First-principles data

formula; symmetry; system; theory; remark; result
rutile-type calcium dichloride; -; hole carriers; r²SCAN + SOC; -; "maximum PF/τ at 300 K 5.6 ×10¹⁰ W/(m K² s); maximum PF/τ at 600 K 18 ×10¹⁰ W/(m K² s); maximum PF/τ at 900 K 30 ×10¹⁰ W/(m K² s)"
ZrPd₉Ag₂; P4/mmm, No. 123; -; DFT (r2SCAN); -; "G-modulus 52.5 GPa; Young's modulus 142 GPa; ν 0.36; ρ_calc 11.2 g/cm^3; bulk modulus 164 GPa; universal anisotropic index 1.4"
Rb₂Cu₂CrS₄; P4₂/mcm, No. 132; -; DFT (r2SCAN); -; "bulk-to-shear modulus ratio 1.79; longitudinal sound velocity vL 4.01 km s⁻¹; sound velocity vT (shear mode) 2.27 km s⁻¹; average sound speed v_avg 2.53 km s⁻¹; Debye temperature TD 265 K; lower limit of lattice thermal conductivity 0.59 W m-1 K-1"
CsGeSe₂; C2/m, No. 12; -; r²SCAN+rVV10; -; bulk modulus 17 GPa
Sr₃(BO₃)P; P6₃/mmc, No. 194; antisite O on the P sublattice; r²SCAN with HSE06 band edges; -; emission linewidth at 300 K for hole capture by the 0 charge state 0.50 eV
Y₂Pd₂In; P4/mbm, No. 127; -; DFT (r2SCAN); -; ρλ product along the least favorable axis 23.1 ×10⁻¹⁶ Ω m²
Y6TeO12; R-3; interstitial Y, in the growth that favours it most; r²SCAN with HSE06 band edges; further charges may be stable; E_form (EF at midgap) 4.80 eV
Cu₅FeIn₆O₁₃; P6̄m2, No. 187; -; r²SCAN+U; -; "G-modulus 40 GPa; Young's modulus 111 GPa"
NiAs-type SnCu; -; +2% biaxial (0001) strain at constant perpendicular cell length; DFT-PBEsol; -; lowest zone-centre optic mode frequency (negative when imaginary) 103.9 cm^-1
NbAu; P4/mmm, No. 123; -1% equibiaxial strain in (001); PET-OMat-S (machine-learned potential); -; "energy relative to the unstrained structure 2.341 meV per atom; mean in-plane normal stress in the tension-positive convention -1.738 GPa"
Ba2TiO4; P21/c; -; an estimate of Ce³⁺'s light (r²SCAN+U ΔSCF and a learned potential's force constants); -; "estimated Ce³⁺ Stokes shift 0.49 eV; predicted full width at half maximum of each of the two Ce³⁺ emission sub-bands at 300 K 280 meV"
OsI₂Cl₈; C2/m, No. 12; -; r²SCAN+rVV10; -; E_f -0.48 eV/atom
YCu2GaSi; I4mm; -; DFT (r2SCAN); -; "elastic modulus c11 205 GPa; elastic modulus c12 48.8 GPa; elastic modulus c13 85.5 GPa; elastic modulus c33 175 GPa; elastic modulus c44 67.7 GPa; elastic modulus c66 55.5 GPa"
defect spinel Zn₂Ti₃O₈; -; Zn interstitial, in the growth environment that most promotes this defect; r²SCAN with HSE06 band edges; further charges may be stable; "defect formation energy of the +2 charge state for EF at the valence band edge -6.76 eV; defect formation energy of the +1 charge state for EF at the valence band edge -3.04 eV"
orthorhombic perovskite calcium ruthenium trioxide; -; -; DFT (r2SCAN); -; "thermal expansion coefficient along the a axis at 300 K 0.3 10⁻⁶/K; thermal expansion coefficient along the b axis at 300 K 10.0 10⁻⁶/K; linear thermal expansion coefficient along the c axis at 300 K 15.6 10⁻⁶/K"
magnesium silicon diphosphide; Pna2₁, No. 33; H interstitial defect; r²SCAN with HSE06 band edges; -; "trap level Et − Ev (1-/1+) 1.59 eV; trap depth Ec − Et (1-/1+) 0.95 eV"